Formula & Space group & Method & Result & measured \\
\hline
fcc ScH2 & - & GGA-PBE & volume per atom 9 A^3/atom & volume 9.12 Å³/atom (diffraction) \\
rhombohedral KGeAs & #160 & HSE & calculated minimum direct band gap 0.98 eV & - \\